{"formula": "SrSi7N10", "sg": "No. 7", "case": "silicon interstitial, growth conditions giving the lowest defect formation energy", "xc": "r²SCAN with HSE06 band edges", "formation energy (EF = Eg/2) [eV]": 3.46}
{"formula": "Pb3MnBr6Cl2", "sg": "No. 12", "xc": "r²SCAN+U+rVV10", "energy separation to the next valence band of the same spin [eV]": 0.00}
{"formula": "RbSnP", "sg": "No. 160", "xc": "PET-MAD-S 1.6 (machine-learned potential)", "lowest zone-centre optic mode frequency (negative when imaginary) [cm-1]": 77.73, "mean κ_lat (T = 300 K) [W m⁻¹ K⁻¹]": 4.963, "basal-plane (⊥ c) lattice thermal conductivity at T = 300 K [W m⁻¹ K⁻¹]": 6.040, "c-axis κ_lat at 300 K [W m⁻¹ K⁻¹]": 2.807, "Tr(κL)/3 at 300 K with zero isotopic mass variance [W m⁻¹ K⁻¹]": 5.256}
{"formula": "RbTiVBr6", "sg": "No. 15", "xc": "r²SCAN+U+rVV10", "valence-band effective DOS at 300 K [cm⁻³]": 1.3e+21, "energy separation to the next valence band of the same spin [eV]": 0.00, "depth of the opposite-spin valence-band top below the VBM [eV]": 1.66}
{"formula": "Pb10O4(BO3)3I3", "sg": "No. 9", "xc": "r2SCAN", "computed Eg^dir (with SOC) [eV]": 2.59}
{"formula": "SiC", "sg": "No. 44", "case": "+1.6% equibiaxial strain in (100)", "expt.": "unstrained SiC (3C, F-43m): smallest direct gap = 6.0 eV (298 K)", "xc": "evGW0@r²SCAN", "computed smallest valence-to-conduction band gap at the same k-point [eV]": 2.463}
{"formula": "K5H4F", "sg": "C2/m", "xc": "PBEsol", "remark": "without LO-TO splitting", "highest phonon wavenumber at q = 0 (without LO–TO splitting) [cm-1]": 744}
{"formula": "BaGa2Si2O8", "sg": "No. 15", "xc": "HSE06", "E_f [eV atom⁻¹]": -2.67}
{"formula": "CeTeO5", "sg": "C2/c", "case": "element: O, face: (0 1 0)", "xc": "r2SCAN", "surface oxygen vacancy formation energy [eV]": 0.31}
{"formula": "GaPSeS3", "sg": "No. 1", "case": "iron dopant on a gallium site, growth conditions giving the lowest defect formation energy", "xc": "r²SCAN with HSE06 band edges", "remark": "further charges may be stable", "defect formation energy at the valence band maximum (q = +2) [eV]": 0.84, "defect formation energy at the valence band maximum (q = +1) [eV]": 0.16, "defect formation energy at the valence band maximum (q = 0) [eV]": 0.37, "defect formation energy at the valence band maximum (q = -1) [eV]": 1.84}
{"formula": "LaAgCdAs2", "sg": "No. 156", "xc": "r²SCAN+rVV10", "E_f [eV atom⁻¹]": -0.83}
{"formula": "TlNiF6", "sg": "No. 148", "xc": "PET-OMat-S (machine-learned potential)", "lowest zone-centre optic mode frequency (negative when imaginary) [cm-1]": 122.6}
{"formula": "La4IrTe2Se", "sg": "P2/m", "xc": "r²SCAN+rVV10", "number of 5d electrons per lanthanum atom in filled states": 2.1, "mean energy of the filled lanthanum 5d states measured from the Fermi level [eV]": -2.77, "number of 4f electrons per lanthanum atom in filled states": 0.2, "mean energy of the filled lanthanum 4f states measured from the Fermi level [eV]": -2.36, "number of 5d electrons per iridium atom in filled states": 8.0, "mean energy of the filled iridium 5d states measured from the Fermi level [eV]": -2.56}
{"formula": "LaRh2SnGe", "sg": "No. 129", "xc": "r2SCAN", "La 5d partial density of states at the Fermi level per eV per La atom": 0.67, "La 4f partial density of states at the Fermi level per eV per La atom": 0.079, "Rh 4d partial density of states at the Fermi level per eV per Rh atom": 0.54, "Sn 5s partial density of states at the Fermi level per eV per Sn atom": 0.033, "Sn 5p partial density of states at the Fermi level per eV per Sn atom": 0.45, "Ge 4s partial density of states at the Fermi level per eV per Ge atom": 0.063}
{"formula": "F-43m InP(110) with a Pm-3m KNiF3(110) overlayer, fit 2", "xc": "r²SCAN+rVV10", "work per unit area to separate the interface into two free surfaces [J/m²]": 0.779, "minimum distance across the interface d_min [Å]": 2.27, "interface dipole Δ [eV]": -1.01}
{"formula": "TeAsI", "sg": "P21/m", "case": "sheet, 3 layers", "xc": "r²SCAN+D3(BJ)", "cleavage energy Ecl [J/m²]": 0.27}
{"formula": "9R-BaRuO3", "sg": "No. 166", "expt.": "volume = 13.78 Å³/atom (diffraction)", "xc": "r2SCAN", "volume per atom [Å3/atom]": 13.8}
{"formula": "Cu2ZnMnS4", "sg": "No. 121", "xc": "r2SCAN", "remark": "without LO-TO splitting", "highest phonon wavenumber at q = 0 (without LO–TO splitting) [cm-1]": 343}
{"formula": "Zn5Ga2Al4", "sg": "No. 12", "xc": "r2SCAN", "ε2^inter(0.5 eV)": 173, "ε2^inter(0.75 eV)": 137, "ε2^inter(1 eV)": 89, "ε2^inter(1.25 eV)": 72, "ε2^inter(1.5 eV)": 57, "ε2^inter(2 eV)": 31}
{"formula": "CaYGe2", "sg": "No. 38", "xc": "r2SCAN", "smallest germanium–germanium separation d_min [Å]": 2.62, "closest Ca–Ge contact distance [Å]": 3.00, "closest Y–Ge contact distance [Å]": 3.02}
{"formula": "Tl3LaTe2O9", "sg": "P63/mmc", "xc": "r2SCAN", "volume per atom [Å3/atom]": 16.5}
{"formula": "Rb5O2Br", "sg": "No. 63", "xc": "r²SCAN+rVV10", "computed direct band gap [eV]": 0.81}
{"formula": "AuInAl", "sg": "No. 129", "xc": "r2SCAN", "ε2^inter(0.5 eV)": 43, "ε2^inter(0.75 eV)": 28, "ε2^inter(1 eV)": 18, "ε2^inter(1.25 eV)": 12, "ε2^inter(1.5 eV)": 9.2, "ε2^inter(2 eV)": 10}
{"formula": "Fm-3m Au(100) on I-4 BAsO4(100)", "xc": "r²SCAN+rVV10", "remark": "this method failed a lab check: work of separation", "work per unit area to separate the interface into two free surfaces [J/m²]": 0.330}
{"formula": "Zr3Ir7Si4", "sg": "No. 12", "xc": "r2SCAN", "average partial charge on zirconium by Bader partitioning [e]": 1.83, "average partial charge on iridium by Bader partitioning [e]": -1.37, "average partial charge on silicon by Bader partitioning [e]": 1.03}
{"formula": "Mg2MnTaO6", "sg": "No. 1", "xc": "r²SCAN+U", "magnetic moment on the manganese atom [μB]": 3.33}
{"formula": "baddeleyite-type HfO2", "case": "carbon dopant on an oxygen site complexed with a zirconium dopant on a hafnium site", "xc": "HSE06", "remark": "shallow levels aren't counted", "lowest stable charge state [e]": -2}
{"formula": "La3Ni2B2N3", "sg": "No. 139", "xc": "r2SCAN", "K0 [GPa]": 153}
{"formula": "delafossite AgAlO2", "sg": "No. 166", "xc": "HSE06", "remark": "doubtful: it includes the strain energy of another functional's geometry", "E_f [eV atom⁻¹]": -2.07}
{"formula": "ZnBe3Te4", "sg": "No. 31", "xc": "HSE06", "computed band-gap energy [eV]": 2.60}
{"formula": "I-42m Cu2HgSiTe4(001) with a Fm-3m HfC(100) overlayer", "xc": "r²SCAN+rVV10", "minimum distance across the interface d_min [Å]": 1.92, "interface dipole Δ [eV]": -0.18}
{"formula": "Pd5Ge7", "sg": "I4mm", "xc": "SevenNet-l3i5 (machine-learned potential)", "volume per atom [Å3/atom]": 17.8}